CaCu2AgAs2 in P-3m1 | DFT (r2SCAN) | E_above_hull 70 meV per atom | E_coh 3.50 eV/atom | electronic density of states at the Fermi level N(E_F) 0.49 per eV per atom | γ_bare 6.90 mJ/(mol K²) | volumetric mass density 6.47 g/cm³
rhombohedral In3ScS6 in R3 | DFT (r2SCAN) | vibrational entropy S_vib at T = 50 K 33 J/(mol K) | vibrational entropy S_vib at T = 100 K 101 J/(mol K) | vibrational entropy S_vib at T = 200 K 224 J/(mol K) | vibrational entropy S_vib at T = 298 K 311 J/(mol K) | vibrational entropy S_vib at T = 600 K 478 J/(mol K) | vibrational entropy S_vib at T = 1000 K 603 J/(mol K)
La12Fe6Sn in Im-3, double counting: fixed, bands: pbesol, kelvin: 600 | PBEsol+DMFT at 600 K with a fixed double counting | magnetic-ion contribution to the states at the poorer edge of the DMFT gap (0 if there is no gap or a wide band sets it) 0.00 % | electronic heat capacity coefficient by DMFT 152 mJ/(mol K²)
orthorhombic PtMn5 in Cmmm, [001], [100] shear strain component = +2.25% | PBEsol+DMFT | electronic specific heat coefficient 68.70 mJ/(mol K²)
rhombohedral Ti2ZnN3 in R3m | r2SCAN, harmonic | ratio of upper to lower edge energy of the lowest-energy phonon gap with the r2SCAN meta-GGA (taken as 1 if gapless) 1.09 | zero-point energy (ZPE) calculated with r2SCAN 66.4 meV per atom | r2SCAN vibrational entropy at 298 K 114.0 J/(mol K)
rhombohedral potassium tantalate (KTaO3) in R-3 | DFT (PBEsol) | direction-averaged CLTE at room temperature 11.77 ppm/°C | Grüneisen parameter at room temperature 1.152 | molar heat capacity at constant pressure and 300 K 98.90 J/(mol K) | standard entropy at 298.15 K 115.45 J/(mol K) [measured: KTaO3 (Pm-3m): linear thermal expansion coefficient 6.8 10⁻⁶/K (single crystal), heat capacity 100 J/(mol K) (powder, 303.15 K, differential scanning calorimetry); KTaO3 (cubic perovskite, Pm-3m): Grüneisen parameter 1.4 (298 K)]
Dy5Ni2Sb in I4/mcm | DFT (r2SCAN) | vibrational entropy S_vib at T = 50 K 68.8 J/(mol K) | vibrational entropy S_vib at T = 100 K 167.2 J/(mol K) | vibrational entropy S_vib at T = 200 K 292.8 J/(mol K) | vibrational entropy S_vib at T = 298 K 370.4 J/(mol K) | vibrational entropy S_vib at T = 600 K 508.0 J/(mol K) | vibrational entropy S_vib at T = 1000 K 609.6 J/(mol K)
Zr4GeC2S in P-6m2 | DFT (r2SCAN) | E_above_hull 32 meV per atom | E_coh 6.82 eV/atom | electronic density of states at the Fermi level N(E_F) 0.40 per eV per atom | γ_bare 7.52 mJ/(mol K²) | volumetric mass density 6.38 g/cm³
orthorhombic Rh2NiMn3As3 in Amm2 | DFT (r2SCAN) | E_above_hull 11 meV per atom | E_coh 4.23 eV/atom | electronic density of states at the Fermi level N(E_F) 0.41 per eV per atom | γ_bare 8.73 mJ/(mol K²) | volumetric mass density 8.28 g/cm³
cubic AuRu4Ta in F-43m, lattice fixed to that of TaFe4Au | PBEsol+DMFT | electronic specific heat coefficient 16.584 mJ/(mol K²)
Zr3MnRh2 in Cmmm | DFT (r2SCAN) | E_above_hull 72 meV per atom | E_coh 5.75 eV/atom | electronic density of states at the Fermi level N(E_F) 0.85 per eV per atom | γ_bare 12.06 mJ/(mol K²) | volumetric mass density 8.29 g/cm³
β-AuSe in C2/m | r2SCAN+rVV10 | constant-volume heat capacity (Cv, 50 K) 22.2 J/(mol K) | constant-volume heat capacity (Cv, 100 K) 36.0 J/(mol K) | constant-volume heat capacity (Cv, 200 K) 45.4 J/(mol K) | constant-volume heat capacity (Cv, 298 K) 47.8 J/(mol K) | constant-volume heat capacity (Cv, 600 K) 49.4 J/(mol K) | constant-volume heat capacity (Cv, 1000 K) 49.6 J/(mol K)
monoclinic Hf2Te in C2/m | DFT (r2SCAN) | E_above_hull 18 meV per atom | E_coh 5.56 eV/atom | electronic density of states at the Fermi level N(E_F) 0.59 per eV per atom | γ_bare 4.20 mJ/(mol K²) | volumetric mass density 11.15 g/cm³ | spin-orbit-corrected formation energy per atom -0.559 eV/atom
triclinic VAg2BaSe3S in P1 | PBEsol+DMFT | electronic specific heat coefficient 41.216 mJ/(mol K²)
B19 PtNb | DFT (r2SCAN) | constant-volume heat capacity (Cv, 50 K) 15.6 J/(mol K) | constant-volume heat capacity (Cv, 100 K) 34.6 J/(mol K) | constant-volume heat capacity (Cv, 200 K) 45.2 J/(mol K) | constant-volume heat capacity (Cv, 298 K) 47.6 J/(mol K) | constant-volume heat capacity (Cv, 600 K) 49.4 J/(mol K) | constant-volume heat capacity (Cv, 1000 K) 49.6 J/(mol K)
cubic IrHfSr2O6 in Fm-3m | DFT (r2SCAN) | E_above_hull 14 meV per atom | E_coh 6.15 eV/atom | electronic density of states at the Fermi level N(E_F) 0.31 per eV per atom | γ_bare 7.2 mJ/(mol K²) | volumetric mass density 8.18 g/cm³ | spin-orbit-corrected formation energy per atom -2.753 eV/atom